DFT results

C3GaTi6 [P21/m]
functional: DFT-r2SCAN
volume: 13.1 Å³/atom

C10H8N2 [P21/c]
functional: r2SCAN+rVV10
volume: 10.1 Å³/atom
expt.: volume 10.67 Å³/atom (100 K, diffraction)

IrLaSi [P213], under an applied pressure of 2 GPa
functional: OFR2
volume: 21.2 Å³/atom
expt.: IrLaSi (P213) at ambient pressure: volume 21.47 Å³/atom (diffraction)

Mg2P2Sr [P-3m1], ε_[0001] = +2.4%, uniaxial
functional: DFT-r2SCAN
volume: 23.5 Å³/atom

InPaS4Tl2 [P2/m]
functional: r2SCAN+rVV10
volume: 27.5 Å³/atom

CuIn2MnS4 [Pmm2]
functional: MACE-MPA-0 (machine-learned potential)
volume: 23.2 Å³/atom

MnPd6Ta [P4/mmm]
functional: DFT-r2SCAN
volume: 15.1 Å³/atom

GeMoO2 [R-3m], ε_[11-20] = -1%, uniaxial
functional: DFT-r2SCAN
volume: 11.7 Å³/atom

Zr2Co3NiSi4 [C222]
functional: SevenNet-l3i5 (machine-learned potential)
volume: 13.6 Å³/atom

BaBrCl [Pnma]
functional: r2SCAN+D3(BJ)
volume: 32.7 Å³/atom

AlPt2Sc3 [Immm]
functional: DFT-PBEsol
volume: 18.5 Å³/atom

Fr4S4V [P42/nmc]
functional: r2SCAN+rVV10
volume: 37.5 Å³/atom